formula  symmetry  case  theory  result  experimental value
VMg$_2$NaF$_8$  Cmmm  -  HSE06  theoretical direct band gap 3.63 eV  -
strontium selenite (SrSeO$_3$)  P2$_1$/m  -  HSE06  theoretical direct band gap 5.15 eV; theoretical E$_g$^SOC 5.15 eV  -
IrLaBa$_2$O$_6$  C2/m  -  HSE06  theoretical direct band gap 1.17 eV  -
iron tetrapolyvanadate (Fe$_2$V$_4$O$_{13}$)  P2$_1$/c  -  HSE06  theoretical direct band gap 3.59 eV  -
PuSc$_2$FeO$_8$  Cmmm  -  HSE06  theoretical direct band gap 2.56 eV  -
Cs$_6$Br$_2$ClF$_3$  C2/m  -  HSE06  theoretical direct band gap 5.74 eV; theoretical E$_g$^SOC 5.61 eV; theoretical minimum direct band gap with spin-orbit coupling 5.61 eV  -
PtKIO$_6$  P312  -  HSE06  theoretical direct band gap 3.93 eV; theoretical E$_g$^SOC 3.69 eV; theoretical minimum direct band gap with spin-orbit coupling 3.69 eV  -
AuMnK$_2$Br$_6$  I4/m  -  HSE06  theoretical direct band gap 1.11 eV; theoretical E$_g$^SOC 0.94 eV  -
CaNb2O4  Pbcm  -  GW (G0W0 from r2SCAN)  theoretical direct band gap 2.38 eV; quasiparticle renormalization factor Z at the VBM 0.76; quasiparticle residue at the bottom of the conduction band 0.77; theoretical E$_g$^SOC 2.09 eV; theoretical minimum direct band gap with spin-orbit coupling 2.35 eV  -
calcium hafnate (CaHfO$_3$)  Imma  -  HSE06  theoretical direct band gap 5.66 eV; theoretical E$_g$^SOC 5.63 eV; theoretical minimum direct band gap with spin-orbit coupling 5.63 eV  -
chalcopyrite silver aluminium selenide  -  -  BLYP  theoretical direct band gap 1.00 eV  band gap 2.55 eV
Ni$_3$Cs$_8$O$_8$  C2/m  -  r2SCAN+U+rVV10  theoretical direct band gap 1.50 eV  -
cesium triborate (CsB$_3$O$_5$)  P2$_1$2$_1$2$_1$  with r2SCAN cell and atomic positions  B3LYP  theoretical direct band gap 7.53 eV  optical gap 7.42 eV (absorption edge)
C$_{12}$H$_{11}$N$_3$O$_4$  P2$_1$  -  HSE06  theoretical direct band gap 2.74 eV; theoretical E$_g$^SOC 2.74 eV  -
Na3PO4  Pmn21  -  HSE06  theoretical direct band gap 5.80 eV; theoretical E$_g$^SOC 5.78 eV  -
CsLaZnTe3  Cmcm  -  HSE06  theoretical direct band gap 2.32 eV; theoretical E$_g$^SOC 2.07 eV; D$_{calc}$ 4.97 g/cm³; energy relative to competing phases -5 meV atom⁻¹  band gap 2.12 eV (orthorhombic, approximate), density 5.248 g/cm³ (orthorhombic, 153 K, calculated from X-ray cell)
CuMg2Ta2O8  C2/c  -  r2SCAN+U  theoretical direct band gap 2.14 eV; theoretical E$_g$^SOC 2.12 eV  -
InScTe$_3$  Cmc2$_1$  -  HSE06  theoretical direct band gap 1.27 eV; theoretical E$_g$^SOC 0.86 eV  -
lithium superoxide (LiO$_2$)  Cccm  -  HSE06  theoretical direct band gap 2.90 eV; D$_{calc}$ 1.73 g/cm³; energy relative to competing phases 57 meV atom⁻¹  -
SrH$_4$S$_3$  Pmc2$_1$  -  HSE06  theoretical direct band gap 5.04 eV; theoretical E$_g$^SOC 4.95 eV  -
Ba6Mo3O14  P3  -  r2SCAN+U  theoretical direct band gap 1.14 eV  -
Cu$_3$SrO$_4$  Pm$\bar{3}$n  -  HSE06  theoretical direct band gap 2.66 eV  -
C16H14F3NO3  P-1  -  HSE06  theoretical direct band gap 4.43 eV; theoretical E$_g$^SOC 4.39 eV  -
Bi2SnO6  Pna21  -  HSE06  theoretical direct band gap 2.73 eV  -